Computed values

formula & symmetry & case & measured & method & remark & result \\
\hline
CaMg2SbAs & P3m1, #156 & holes & - & r²SCAN + SOC & The undoped crystal's own electrons and holes change the coefficient by 10 μV/K or more up to 10¹⁸ per cm³ at 900 K, and the second set's often at heavier doping and lower temperature too. Those values hang on the gap, and on giving electrons and holes the same relaxation time. r2SCAN usually makes a gap too narrow. HSE06 gives these bands a gap of 1.36 eV & S (300 K, doping 1e+18 cm⁻³) 410 uV/K; S (300 K, doping 1e+19 cm⁻³) 228 uV/K; S (300 K, doping 1e+20 cm⁻³) 97 uV/K; S (300 K, doping 1e+21 cm⁻³) 27 uV/K \\
C16H13BrOS & Cc & - & - & HSE & - & calculated Eg 2.5 eV \\
InSnO2F & P4mm, #99 & - & - & r²SCAN+rVV10 & - & electric field gradient Vzz at In 9.33 ×10²¹ V/m²; quadrupole asymmetry parameter for indium 0.00; magnitude of e²qQ/h at the In site 174 MHz; highest-frequency In NQR line 29.0 MHz; electric field gradient Vzz at Sn -14.9 ×10²¹ V/m²; quadrupole asymmetry parameter for tin 0.00 \\
Mg2InVO6 & R3, #146 & - & - & r²SCAN & - & no 2.268; nc 2.204 \\
SnIrSe & P2_1/c, #14 & - & - & HSE & - & calculated Eg 0.8 eV \\
Mg2Cd3TeS4 & I-4m2, #119 & electrons & - & r²SCAN + SOC & - & S (900 K, doping 1e+18 cm⁻³) -432 uV/K; S (900 K, doping 1e+19 cm⁻³) -240 uV/K; S (900 K, doping 1e+20 cm⁻³) -89 uV/K \\
VWRh2 & P4/mmm, #123 & - & - & r²SCAN & - & V 3d electron count per atom (filled states) 3.8; band center ε_3d − EF of occupied V states -1.84 eV; W 5d electron count per atom (filled states) 4.9; band center ε_5d − EF of occupied W states -2.89 eV; Rh 4d electron count per atom (filled states) 8.2; band center ε_4d − EF of occupied Rh states -3.27 eV \\
largely disordered Al3Ru–HfO2 interface, interfacial oxygen 4.5 nm⁻² & - & - & - & r²SCAN with HSE06 band edges & a learned potential made the glass; doubtful & barrier height ΦBp 4.258 eV \\
Li14Mn2O9 & P-3, #147 & +2% (0001) biaxial strain & - & MACE-MPA-0+D3(BJ) (machine-learned potential) & - & average volume per atom 10 Å^3/atom \\
Pbcn BiVO4(010) on P-3m1 BaMg2Sb2(0001) & - & - & - & r²SCAN+rVV10 with HSE06 band edges & - & valence-band offset (BiVO4 minus BaMg2Sb2) -3.11 eV \\
CsHI2 & I4/mcm & -0.5% uniaxial strain along [100] & - & HSE & - & average volume per atom 44 Å^3/atom \\
CdBeTe2(114) surface & I-42d, #122 & - & - & r²SCAN & - & E_surf 0.5 J m-2 \\
Y4N2S3 & Pnnm, #58 & C_N defect & - & HSE & - & (3+/2+) level relative to the valence band maximum 0.95 eV; (3+/2+) level's depth below the conduction band minimum 1.18 eV; (2+/+) level relative to the valence band maximum 1.20 eV; (2+/+) level's depth below the conduction band minimum 0.92 eV; (+/-) level relative to the valence band maximum 1.97 eV; (+/-) level's depth below the conduction band minimum 0.16 eV \\
Pd2AgAs & P4/mmm, #123 & - & - & r²SCAN & - & real part of the dielectric constant at a wavelength of 633 nm -10; absorptive part ε2 of the complex permittivity for 633 nm light 19 \\
C6H4N2Se & P21/c & at 3 GPa & C6H4N2Se (P21/c) at ambient pressure: volume 12.63 Å³/atom (291 K, diffraction) & r²SCAN+rVV10 & - & average volume per atom 10 Å^3/atom \\
BaAgSi & - & (11-20) film, approximately 11 Å thick, indexed in the ordered unit cell, with Cu on the outermost Ag sites & - & HSE & - & calculated Eg 0.0 eV \\
Hf4NbN5 & I4/m, #87 & - & - & anisotropic Eliashberg theory in PBEsol & - & superconducting critical temperature Tc (anisotropic Migdal–Eliashberg) 6.7 K \\
Bi2P4O13 & C2/c, #15 & - & - & r²SCAN & - & low-frequency dielectric constant 14 \\
AuAlSe2 & Ibam, #72 & - & - & r²SCAN and r²SCAN+rVV10 & - & highest polar LO phonon frequency 382 cm⁻¹ \\
GaTa4Te6Se2 & Imm2, #44 & - & - & r²SCAN+rVV10 & - & valence band effective density of states Nv at 300 K 1.2e+20 cm⁻³; valence-band separation Ev1 − Ev2 within the VBM spin channel 0.36 eV; splitting between the highest spin-up and highest spin-down valence states 0.29 eV \\
wurtzite-stannite Cu2ZnGeS4 & - & V_Cu defect & - & HSE & - & (0/-) level relative to the valence band maximum 0.09 eV; (0/-) level's depth below the conduction band minimum 1.68 eV \\
C7H6BFO2 & P-1 & - & - & r²SCAN+rVV10 & - & E_form -0.5 eV per atom \\
LaY2Cu2 & P4/mbm, #127 & - & - & r²SCAN & elastically unstable & ρ 6.04 g/cc \\
Y12O11(O2)7 & P1, #1 & - & - & r²SCAN+rVV10 & - & bulk modulus K 150 GPa \\